Computed values

D019 Ti3Sn (space group P6_3/mmc) by MACE-MPA-0 (machine-learned potential) -> formation energy per atom -0.31 eV atom⁻¹
CaMnSbO6 (space group P-31c), temperature: 300 K by r2SCAN+U (remark: metallic, and in good metals electrons carry most of the heat; the lattice part leaves out scattering by electrons, so may be too high) -> a-axis lattice thermal conductivity 6.2 W/m-K, b-direction phonon thermal conductivity k_ph 6.2 W/m-K, lattice thermal conductivity along [001] 2.5 W/m-K
ordered Ta0.5Nb0.5Al (space group P4/mmm) by r2SCAN -> V_zz at the Ta nucleus 15.7 ×10²¹ V/m², (V_xx − V_yy)/V_zz at the Ta site 0.00, size of the Ta NMR quadrupolar coupling C_Q 1207 MHz, position of the highest-frequency peak in the tantalum NQR spectrum 259 MHz, V_zz at the Nb nucleus 5.86 ×10²¹ V/m², (V_xx − V_yy)/V_zz at the Nb site 0.00
ordered Cs2K0.5Li0.5GaF6 (space group R-3m) by r2SCAN -> size of the Li NMR quadrupolar coupling C_Q 0.085 MHz, position of the highest-frequency peak in the lithium NQR spectrum 0.042 MHz, V_zz at the Ga nucleus -0.56 ×10²¹ V/m², (V_xx − V_yy)/V_zz at the Ga site 0.00, size of the Ga NMR quadrupolar coupling C_Q 2.33 MHz, position of the highest-frequency peak in the gallium NQR spectrum 1.16 MHz
Ca2NiRhO6 (space group C2/m) by r2SCAN+U -> effective electron mass in the b direction 0.76 m_0, electron effective mass at 4° from the a axis 7.1 m_0, m_e* at 4° from the ab-plane normal 49 m_0
CaCu2V2O8 (space group P-1) by r2SCAN+U (remark: the magnetic order is undecided) -> maximum on-site magnetic moment 0.73 μ_B, magnetization 0.00 T, energy advantage of parallel spin alignment over the best alternative arrangement -2 meV per magnetic atom
strontium aluminum niobate (Sr2AlNbO6) (space group I4/m) by r2SCAN -> refractive index difference n_e − n_o 0.000
SrHf(PO4)2 (space group C2/m) by r2SCAN -> number of 5d electrons per hafnium atom in filled states 1.7, normalized first moment of the occupied Hf 5d projected density of states about the VBM -4.13 eV, number of 3p electrons per phosphorus atom in filled states 1.0, normalized first moment of the occupied P 3p projected density of states about the VBM -4.89 eV, number of 2p electrons per oxygen atom in filled states 5.0, normalized first moment of the occupied O 2p projected density of states about the VBM -2.64 eV
CrNb3S6 (space group P6_322) by r2SCAN + spin-orbit coupling -> MAE/V -0.13 MJ/m³, magnetic anisotropy energy (MAE) -0.15 meV per magnetic atom, spin-only magnetisation 0.20 T [observed: saturation moment per atom 0.29 μB (sqrt3 x sqrt3 Cr-intercalated 2H-NbS2, 4.2 K, M(H) magnetometry)]
Nb6V (space group R-3) by LDA -> density of electronic states g(E) within roughly 0.2 eV on either side of the Fermi level 1.522 states/eV per atom
W4BC (space group P2/c), superlattice with 1/1 periodicity by r2SCAN -> mean nearest-neighbour (NN) distance of carbon for a coordination number of 6 2.122 angstrom, mean nearest-neighbour (NN) distance of boron for a coordination number of 6 2.150 angstrom
Heusler Co2FeGa by r2SCAN -> main Raman peak position 249 cm^-1
Nb3Au2/BP(001) interface by r2SCAN with HSE06 band edges (remark: this method failed its lab check) -> n-type SBH 0.37 eV, p-type SBH 1.58 eV
AuSe4S2Br2 (space group P-1) by r2SCAN+rVV10 -> net spin moment 0.00 μ_B/atom
IrRuNi4Al6 (space group I4mm) by PBEsol -> density of electronic states g(E) within roughly 0.4 eV on either side of the Fermi level 0.408 states/eV per atom, modulus of rigidity (Hill average) 92.60 GPa, aggregate Young's modulus Y (VRH) 239.1 GPa, elastic stiffness constant C11 327.9 GPa, elastic stiffness constant C12 85.92 GPa, elastic stiffness constant C13 160.2 GPa
amorphous 59.5SnO2·10.7In2O3·21.4SiO2·8.3Ga2O3 by r2SCAN+rVV10 (remark: a learned potential made the glass) -> vibrational specific heat (harmonic, T = 100 K) 0.169 kJ/(kg K), vibrational specific heat (harmonic, T = 150 K) 0.254 kJ/(kg K), vibrational specific heat (harmonic, T = 200 K) 0.322 kJ/(kg K), vibrational specific heat (harmonic, T = 250 K) 0.374 kJ/(kg K), vibrational specific heat (harmonic, T = 300 K) 0.413 kJ/(kg K), vibrational specific heat (harmonic, T = 400 K) 0.466 kJ/(kg K)